Computed values

According to r²SCAN, Y2MnCuC (P4/mmm) has a real part of the dielectric function at 633 nm of 3.3 and an imaginary part of the dielectric constant at a wavelength of 633 nm of 12.

In the lab, CaZnOS (P63mc) shows an optical gap of 4.5 eV (the peak of the host exciton's band, not its onset, at 10 K, by luminescence excitation spectroscopy, on a powder). In the lab, CaZnOS (hexagonal, P63mc) shows a band gap of 3.7 eV. At the HSE level, calcium zinc oxysulfide (Pnma) shows a computed direct gap Eg^dir of 3.94 eV and a computed band-gap energy (incl. SOC) of 3.93 eV.

According to r2SCAN+SOC, holes in the valence band of SrZrV2O8 (P-3m1) has a maximum S²σ/τ at 300 K of 8.3 ×10¹⁰ W/(m K² s), a maximum S²σ/τ at 600 K of 26 ×10¹⁰ W/(m K² s) and a maximum S²σ/τ at 900 K of 38 ×10¹⁰ W/(m K² s).

At the r²SCAN level, a (101) slab of CoAl6 (Cmcm) (NM calculation) shows a WF of 4.29 eV.